Task: estimate the r²SCAN result for La2RhPtZn4 in Amm2.
Answer: ωp 4.03 eV, √⟨v_F²⟩ 5.23 ×10⁵ m/s, resistivity–mean free path product (ρλ) 16.9 ×10⁻¹⁶ Ω m², plasma frequency along the direction where it is lowest 3.32 eV, maximum plasma frequency 4.90 eV and resistivity scaling figure of merit ρλ for the best axis 11.5 ×10⁻¹⁶ Ω m²

Q: What does r2SCAN+rVV10 give for KGdS2 in R-3m (at 600 K)?
A: The phonon frequency at which cumulative κ_lat reaches 50% of the total is 64 1/cm and the phonon frequency at which cumulative κ_lat reaches 90% of the total is 123 1/cm.

Q: What does r2SCAN+rVV10 give for C10H7F3O3 in P-1?
A: The electron DOS effective mass is 5.9 mₑ, the conduction-band effective DOS at 300 K is 3.6e+20 cm⁻³, the E_CB2 − E_CB1 is 0.18 eV, the effective hole mass is 9.2 mₑ, the hole DOS mass mdh is 12 mₑ and the valence-band effective DOS at 300 K is 1e+21 cm⁻³.

Q: What does TM give for Al substituting for Ge in Sr3Ga3Ge2TaO14 in P321 (1 in 4) (remark: doubtful: it includes the strain energy of another functional's geometry)?
A: The substitution energy E_sub is -0.4 eV.

Q: What does r2SCAN+rVV10 give for glassy silicon calcium aluminum oxide (Ca/(Si+Ca+Al) = 0.4, Al/(Si+Ca+Al) = 0.16) (remark: a learned potential made the glass)?
A: The Cahill-Pohl minimum thermal conductivity at 300 K is 1.0 W/(m·K), the high-temperature limit of the Cahill-Pohl minimum thermal conductivity is 1.2 W/(m·K), the longitudinal sound velocity is 5.79 km s⁻¹ and the transverse sound speed cT is 3.10 km s⁻¹.

Task: estimate the r2SCAN+SOC result for p-type transport in tetragonal ordered Mg0.5Cd0.5Te in No. 115.
Answer: S at carrier concentration 1e+18 cm⁻³ and T = 900 K 670 uV/K, S at carrier concentration 1e+19 cm⁻³ and T = 900 K 472 uV/K, S at carrier concentration 1e+20 cm⁻³ and T = 900 K 279 uV/K and S at carrier concentration 1e+21 cm⁻³ and T = 900 K 119 uV/K

Task: estimate the r2SCAN+SOC result for rhombohedral Ba3Al3P5 in No. 167.
Answer: Seebeck coefficient S of the undoped material at 900 K 126 uV/K

Q: What does PET-OMat-S (machine-learned potential) give for orthorhombic NbTaAl in No. 74?
A: The GH is 72.32 GPa, the modulus of elasticity (Hill average) is 187.7 GPa, the VRH Poisson's ratio is 0.298, the polycrystalline P-wave velocity is 5.179 km s⁻¹, the speed of sound (shear waves, polycrystal) is 2.779 km s⁻¹ and the Debye temperature from elastic wave velocities is 354.0 K.

Q: What does AM05 give for NiAs-type AlAs ((0001) biaxial strain, ε = -1%)?
A: The V/N is 18 Å³ per atom.
As measured, unstrained AlAs (F-43m) has a volume of 22.67 Å³/atom (diffraction).

Task: estimate the r²SCAN result for a (0001)-oriented surface of trigonal Rh2Pd in No. 164 (19.8 Å slab).
Answer: density of states within about 0.2 eV of the Fermi energy 1.739 states/eV per atom

Task: estimate the r2SCAN+rVV10 result for orthorhombic Ba3VS5 in No. 62.
Answer: maximum phonon frequency 503 1/cm, frequency of the highest longitudinal optical (LO) mode at the Γ point 502 1/cm, DOS-weighted average phonon frequency ωav 173 1/cm, Debye temperature from the first moment of the phonon density of states 332 K, maximum phonon gap width Δω_max 176 1/cm and zero-point energy correction 32.2 meV/atom

Q: What does PBEsol give for Hf2C in P-3m1?
A: The density of states within about 0.4 eV of the Fermi energy is 0.718 states/eV per atom.

Q: What does PET-OMAD-S (machine-learned potential) give for the (010) surface of Y3Au2Zn3 in Cmcm (10.3 Å film)?
A: The E_surf is 0.9 J/m^2.

Q: What does r²SCAN give for hexagonal SrCu2 in No. 191?
A: The resistivity–mean free path product along the worst axis is 20.5 ×10⁻¹⁶ Ω m².

Task: estimate the r²SCAN result for a (101)-oriented surface of tetragonal Cs2SeF4Cl2 in No. 87 (5.8 Å slab).
Answer: conduction band minimum below the vacuum level 2.9 eV

Q: What does r²SCAN give for a (100)-oriented surface of tetragonal SrMg2InSn in No. 107 (7.0 Å slab)?
A: The E_surf is 0.9 J/m^2.

Task: estimate the r2SCAN+SOC result for electrons in the conduction band of monoclinic Mg(IO3)2 in No. 4.
Answer: S at carrier concentration 1e+18 cm⁻³ and T = 300 K -633 uV/K, S at carrier concentration 1e+19 cm⁻³ and T = 300 K -435 uV/K, S at carrier concentration 1e+20 cm⁻³ and T = 300 K -242 uV/K and S at carrier concentration 1e+21 cm⁻³ and T = 300 K -78 uV/K

Q: What does r²SCAN give for La3Cu4 in Cmcm?
A: The B0 is 62 GPa.

Q: What does HSE06 give for trigonal SmGdO2S in No. 156 (remark: 4f levels left out)?
A: The computed minimum direct band gap is 4.21 eV.

Task: estimate the PBEsol result for monoclinic ZnIn2Se3S in No. 8.
Answer: polycrystalline P-wave velocity 3.602 km s⁻¹, speed of sound (shear waves, polycrystal) 2.000 km s⁻¹ and Debye temperature from elastic wave velocities 224.5 K

Task: estimate the r2SCAN+rVV10 result for Ia-3 Lu2O3(100) on I4/mmm Ca4P2O(001).
Answer: ideal work of separation 1.77 J/m^2, minimum distance across the interface d_min 2.15 Å and interfacial dipole energy -1.30 eV

Task: estimate the r²SCAN result for monoclinic Sr2Cu2ZrSe5 in No. 12.
Answer: K/μ 1.91, longitudinal acoustic velocity 3.99 km s⁻¹, speed of sound (transverse waves) 2.21 km s⁻¹, average speed of sound 2.47 km s⁻¹, Debye temperature 256 K and glass limit of κ_lat 0.57 W/(m·K)

Q: What does HSE06 give for LiNbO3-type NiTiO3?
A: The largest local moment is 1.69 μB, the magnetization is 0.00 T and the E(lowest non-FM order) − E(FM) is -6 meV per magnetic atom.
As measured, NiTiO3 (R-3) has an ordered moment of 2.3 μB (for Ni, neutron diffraction). As measured, NiTiO3 (R-3) has a saturation moment per atom of 0.446 μB (in a saturating field, 1.5 K, pulsed-field magnetisation).

Q: What does r2SCAN+U give for monoclinic Tl2CeInCl6 in No. 14?
A: The Ce local moment is 0.99 μB.